DFT results

[DFT (PBEsol)] fcc iridium (Fm-3m), -1.5% biaxial strain in the (001) plane: V/N = 13.8 Å³ per atom; vs measured: unstrained Ir (Fm-3m): volume 14.15 Å³/atom (diffraction)
[DFT (PBEsol)] ordered NiGe0.5Si0.5 (P21/m): V/N = 12.7 Å³ per atom